When orthorhombic VCaO3 is calculated with r2SCAN+Gutzwiller, the quasiparticle mass renormalisation m*/m_DFT within the Gutzwiller approximation (GA) is 1.13, the T-linear electronic heat capacity coefficient per formula unit within the Gutzwiller approximation (GA) is 6.2 mJ/(mol K²) and the RMS local magnetic moment along one axis on the most magnetic site (Gutzwiller approximation) is 1.52 Bohr magnetons. Measurements on VCaO3 (Pnma) find a Sommerfeld coefficient of 9.25 mJ/(mol K²) (below 20 K, by heat-pulse calorimetry, on a polycrystal).
We ran PBEsol+Gutzwiller on MnP-type NiSi in Pnma (bands: pbesol) and found that its quasiparticle mass renormalisation m*/m_DFT within the Gutzwiller approximation (GA) is 1.02, its T-linear electronic heat capacity coefficient per formula unit within the Gutzwiller approximation (GA) is 1.0 mJ/(mol K²) and its RMS local magnetic moment along one axis on the most magnetic site (Gutzwiller approximation) is 0.81 Bohr magnetons. Measurements on NiSi (Pnma) find a Sommerfeld coefficient of 1.73 mJ/(mol K²).